Computed values

Task: estimate the r2SCAN meta-GGA result for CrPt12Cu3 (P4/mmm).
Answer: B_0 243 GPa

Q: What does HSE06 hybrid DFT give for YZnAsO (P4/nmm)?
A: The HSE06 hole complexity factor is 2.0, the HSE06 hole effective mass along the lightest direction is 0.32 m0, the HSE06 hole effective mass along the heaviest direction is 2.12 m0, the HSE06 minimum direct VB1–VB2 splitting near the VBM is 0.16 eV, the assured valence-band Fermi surface complexity factor N_v*K* from HSE06 is 2.0 and the assured m*_DOS,h (HSE06) is 0.70 m0.

Q: What does r2SCAN+rVV10 shifted to the HSE06 gap give for rhombohedral La3NpRb3Se8 (No. 166)?
A: The theoretical absorption onset energy minus bandgap is 0.11 eV, the absorption threshold for vertical transitions at α = 10 μm⁻¹ is 3.82 eV, the direct absorption coefficient at 589 nm is 0.00 per μm and the photovoltaic efficiency limit of a 0.5 μm film from direct optical transitions is 7.5 %.

Q: What does r2SCAN+U give for Mg2MnNb2O8 (C2/c)?
A: The Mg RMS displacement per axis at 0 K is 0.050 angstrom, the Mn RMS displacement per axis at 0 K is 0.044 angstrom, the Nb RMS displacement per axis at 0 K is 0.033 angstrom and the O RMS displacement per axis at 0 K is 0.055 angstrom.

Task: estimate the HSE06 hybrid DFT result for a chemically disordered alloy of Sr2Co0.75Ca0.25WO6 (No. 2).
Answer: theoretical band gap 3.42 eV

Task: estimate the r2SCAN meta-GGA result for tetragonal Ag2CuMg3 (No. 123) (on the lattice of Mg3AuAg2).
Answer: mean nearest-neighbour distance 2.836 angstrom and ⟨d_NN⟩ (Cu site, 8-fold coordination) 2.789 angstrom

Task: estimate the r2SCAN+rVV10 result for orthorhombic SbSe3V (No. 62) (at 600 K).
Answer: κ-weighted median phonon group velocity for transport along the most conductive direction 1.6 km/s and median relaxation time of heat-carrying phonons along the highest-κ direction 4.9 ps

Task: estimate the r2SCAN meta-GGA result for trigonal CrMo6W2 (No. 164).
Answer: slope of ln(magnetic moment) vs. ln(volume) 9.08 and K 256 GPa

Task: estimate the r2SCAN meta-GGA result for rhombohedral Mg4Pt5Sn6 (No. 160).
Answer: B_0 103 GPa

Task: estimate the r2SCAN with HSE06 band edges result for a Bi-on-Ag antisite (Bi_Ag) in orthorhombic Ag2BiSbSe4 (No. 74) (site 4a at 0 0 0) (remark: further charges may be stable).
Answer: (2+/1+) defect level above the top of the valence band 0.66 eV, (2+/1+) defect level below the bottom of the conduction band 0.00 eV, (1+/0) defect level above the top of the valence band 0.66 eV and (1+/0) defect level below the bottom of the conduction band 0.00 eV

Q: What does r2SCAN meta-GGA give for RuCuZn2 (P4/mmm) (remark: metallic, and in good metals electrons carry most of the heat)?
A: The electronic thermal conductivity from the Wiedemann–Franz law at room temperature is 88 W/(m·K), the ratio of bulk modulus to shear modulus is 2.23, the P-wave velocity V_P is 5.41 km/s, the shear sound velocity is 2.87 km/s, the average acoustic velocity is 3.20 km/s, the Debye temperature (Θ_D) is 407 K and the minimum lattice thermal conductivity κ_min is 1.1 W/(m·K).

Q: What does DFT-LDA give for tetragonal In5YZn (No. 123)?
A: The density of states N(E) averaged over approximately E_F ± 0.2 eV is 0.390 states/eV per atom.

Q: What does r2SCAN meta-GGA give for monoclinic B4Ir3Rh3Y2 (No. 10)?
A: The mean imaginary part of the interband dielectric function from 800 to 2500 nm is 29.

Task: estimate the HSE06 hybrid DFT result for monoclinic CrPaTe4 (No. 12).
Answer: theoretical monolayer band gap 1.53 eV

Q: What does r2SCAN meta-GGA give for orthorhombic B2Ca3N4 (No. 58)?
A: The NN B–N separation is 1.33 angstrom and the NN Ca–N separation is 2.32 angstrom.

Q: What does HSE03 give for rhombohedral Ga2SeTe (No. 160) (+3% biaxial strain in the (0001) plane)?
A: The theoretical direct band gap is 0.711 eV.
As measured, GaTe0.5Se0.5 (alloy, monoclinic, C2/m) has a band gap of 1.8 eV (nanostructure, photoluminescence).

Task: estimate the r2SCAN+rVV10 result for rhombohedral NpSe6Tl8 (No. 148).
Answer: ΔE_hull 24 meV per atom, atomization energy per atom 3.34 eV/atom, density ρ 8.25 g/cm³ and heat of formation with spin-orbit effects included -0.613 eV/atom

Q: What does r2SCAN+rVV10 give for orthorhombic Cs3NbSe4 (No. 62)?
A: The Cs RMS displacement per axis at 0 K is 0.052 angstrom, the Nb RMS displacement per axis at 0 K is 0.041 angstrom and the Se RMS displacement per axis at 0 K is 0.054 angstrom.

Task: estimate the HSE06+SOC result for p-type conduction in cubic N2Zn3.
Answer: thermopower S with 1e+18 carriers/cm³ at room temperature 640 μV K⁻¹, thermopower S with 1e+19 carriers/cm³ at room temperature 442 μV K⁻¹, thermopower S with 1e+20 carriers/cm³ at room temperature 247 μV K⁻¹ and thermopower S with 1e+21 carriers/cm³ at room temperature 83 μV K⁻¹

Q: What does HSE06 hybrid DFT give for orthorhombic FeGe2Lu (No. 63) (-3% biaxial strain in the (001) plane) (remark: doubtful: the k-mesh, or the interpolation on it, may be too coarse)?
A: The density of states N(E) averaged over approximately E_F ± 0.2 eV is 0.515 states/eV per atom.

Q: What does r2SCAN+SOC give for FrS2AtO8 (C2/m)?
A: The valence-band spin splitting is 0.00 meV, the spin-splitting parameter α of the valence band is 0.00 eV Å, the spin-splitting energy ΔE (CB) is 0.00 meV and the coefficient α of the linear-in-k spin splitting in the conduction band is 0.00 eV Å.

Q: What does r2SCAN+U give for orthorhombic FeO6Pd3 (No. 65)?
A: The NN Pd–O separation is 1.95 angstrom and the NN Fe–O separation is 2.16 angstrom.

Task: estimate the r2SCAN meta-GGA result for cubic Al2MnV (No. 216).
Answer: Im ε_inter at ħω = 0.5 eV 0.88, Im ε_inter at ħω = 0.75 eV 3.4, Im ε_inter at ħω = 1 eV 29, Im ε_inter at ħω = 1.25 eV 26, Im ε_inter at ħω = 1.5 eV 44 and Im ε_inter at ħω = 2 eV 20

Task: estimate the r2SCAN with HSE06 band edges result for an O vacancy (V_O) in monoclinic HfO7Si2Sn (No. 5) (site 4c at 0.14 0.19 0.26).
Answer: ZPL for capture of a valence-band hole (initial charge state +1) 2.17 eV, relaxation energy E_rel (hole capture, initial charge +1) 1.86 eV, average phonon energy for hole capture in charge state +1 41 meV, lower bound to the Huang-Rhys S factor for hole capture at a centre in charge state +1 45.6 and ΔE_b (classical, nonradiative hole capture, q = +1) 0.01 eV